First-principles data

* Bi4As3Se [Pm]: PBEsol density of states within about 0.2 eV of the Fermi level 0.395 states/eV per atom, shear modulus (Hill average) 15.06 GPa, Young's modulus (Hill average) 41.15 GPa, Poisson's ratio (Hill average) 0.366, longitudinal speed of sound in a polycrystal 2.856 km/s, transverse speed of sound in a polycrystal 1.312 km/s
* KNa<sub>2</sub>RhBr<sub>6</sub> [R3, rhombohedral]: r2SCAN+rVV10 mean Bader basin volume (K) 21.2 Å³, mean Bader basin volume (Na) 9.7 Å³, mean Bader basin volume (Rh) 14.8 Å³, mean Bader basin volume (Br) 38.8 Å³
* LaPt<sub>2</sub>Zn<sub>9</sub> [I4<sub>1</sub>/amd, tetragonal]: r2SCAN absorption of a small sphere in water (400 to 700 nm) 17 μm²/μm³, absorption of a small sphere in water (700 to 1350 nm) 3.9 μm²/μm³
* TlZrF5 [P21/c]: r2SCAN volume 15.0 Å³ per atom [expt.: volume = 15.10 Å³/atom (diffraction)]
* Na<sub>3</sub>LuF<sub>7</sub> [Cm, monoclinic]: r2SCAN site moments (Lu) 0.10 μB
* Al<sub>2</sub>SnO<sub>4</sub> [Ama2, orthorhombic]: r2SCAN theoretical least direct gap with spin-orbit coupling 4.06 eV
* La2Si3O9 [P63/m], at 600 K: r2SCAN lattice thermal conductivity (a) 1.8 W/(m K), lattice thermal conductivity (b) 1.8 W/(m K), lattice thermal conductivity (c) 1.6 W/(m K)
* NaHgIn<sub>4</sub> [Cmmm, orthorhombic]: the bands' velocities (r2SCAN, with PBEsol's spin-orbit correction) plasma energy in r2SCAN, with any correction for spin-orbit coupling 7.11 eV